Computed values

Cs₂Ni(PO₄)(OH) [Cc, No. 9] by DFT (r2SCAN) → E_f -1.92 eV/atom
Hg2CdO3 [Ama2] by r2SCAN+rVV10 → magnetic moment 0.00 Bohr magnetons per atom
CsCl-type YCd, pH: 7 by a Pourbaix diagram (r2SCAN, with tabulated energies of ions and oxides) → ΔG_pbx (pH 7, 0 V) 2.88 eV/atom, dissolved plus gaseous atom fraction on an O- and H-free basis (pH = 7, E = 0 V) 100 %, volume of oxygen-bearing solid decomposition products relative to the original volume at 0 V and pH 7 0.0
Pb₄SeTe₃ [R-3m, No. 166], -1.5% [11-20] uniaxial strain by DFT (PBE) → V/N 33.7 Å3/atom
PdAg₂Sn [Fm-3m, No. 225] by DFT (PBEsol) (remark: without LO-TO splitting) → highest optical phonon frequency at Γ 157 cm-1
LaAlGe [I41md], +3.6% biaxial strain in the (001) plane by DFT (r2SCAN) → mean biaxial stress (tension positive) 3.739 GPa
HgRh₂O₄ [Fd-3m, No. 227] by DFT (r2SCAN) → E_f -0.79 eV/atom
antifluorite Mg2Sn [Fm-3m], at 1.5 GPa by DFT (PBEsol) → calculated band gap 0.00 eV; vs measured: Mg2Sn (antifluorite, Fm-3m) at ambient pressure: band gap 0.21 eV (298 K)
Li₄SiTeS₃ [Pnma, No. 62], P at the S position (P_S) by the study of a defect (r2SCAN, against HSE06's band edges) → defect formation energy E_f (EF at midgap, most favorable chemical potentials) 1.26 eV
BaLuCuSeS2 [Cmcm] by hybrid DFT (HSE06) → calculated smallest direct band-gap energy Eg,dir 2.16 eV, crystallographic density Dx 6.00 g cm⁻³
KRa₃F₆ [R-3m, No. 166] by rev-vdW-DF2 → V/N 25.6 Å3/atom
antifluorite K₂Se [Fm-3m, No. 225], using the K₂S cell parameters by GLLB-SC → conduction-band effective mass 0.40 m_e